compound  symmetry  case  functional  result  lab value
Ag$_2$SrSiSe$_4$  I222, #23  -  r2SCAN  calculated band gap 0.59 eV  -
MnNb$_2$O$_6$  P$\bar{3}$1m, #162  -  r2SCAN+U  volume 12.0 Å³ per atom  MnNb2O6 (Pbcn): volume 11.73 Å³/atom (diffraction)
Rb2IBr  R-3m  -  G0W0 with spin-orbit coupling  calculated band gap 6.26 eV  -
AlBNP  P3m1, #156  biaxially strained by +2.4% in the (0001) plane, cell otherwise fixed  HSE06@PBE  calculated band gap 2.00 eV  -
CsVO$_3$  Pbcm, #57  -  PBE  volume 22.9 Å³ per atom  volume 19.11 Å³/atom (diffraction)
AuSiAs  R3m, #160  -  r2SCAN+D4  net magnetic moment 0.00 μB per atom  -
KSrCl$_3$  R$\bar{3}$, #148  -  G0W0 from r2SCAN  least direct gap by G0W0 from r2SCAN 8.65 eV; excess of the least direct gap over the band gap by G0W0 from r2SCAN 0.00 eV  -
ordered ScMg$_{1.5}$Cd$_{1.5}$  P$\bar{4}$m2, #115  -  r2SCAN  density 4.91 g/cm³; energy above competing phases 3 meV/atom; cohesive energy 2.27 eV/atom; states at Fermi level 0.36 per eV per atom  -
CaMn4O5  I-4  transition: Néel  r2SCAN+U fit to orders  Curie-Weiss temperature by the fit to orders -865 K  -
SrRe$_2$O$_8$  P$\bar{3}$, #147  -  r2SCAN  density 4.58 g/cm³; energy above competing phases 9 meV/atom; cohesive energy 5.78 eV/atom  SrRe2O8 (phase not stated): density 4.95 g/cm³
CsRbHg3In  R3m  -  r2SCAN  density 7.61 g/cm³; energy above competing phases 71 meV/atom; cohesive energy 1.09 eV/atom; states at Fermi level 0.53 per eV per atom  -
ZrNbC2  P4/nmm  2 + 2 superlattice  MACE-MPA-0 (machine-learned potential)  volume 12.3 Å³ per atom  -
ordered ZnS$_{0.75}$Se$_{0.25}$  Pm, #6  -0.75% [001] uniaxial strain  mBJ  mean electron effective mass 0.25 electron masses  -
BInN2  I-42d  -  LDA  calculated band gap 2.07 eV  -
SnSiGeO$_6$  P1, #1  biaxially strained by -4.5% in the (001) plane, cell otherwise fixed  r2SCAN+rVV10  calculated smallest direct gap 3.821 eV  -
HfMoSi  Pnma  (010) surface, 6.9 Å film  PBEsol  density of states within about 0.2 eV of the Fermi level 0.591 states/eV per atom  -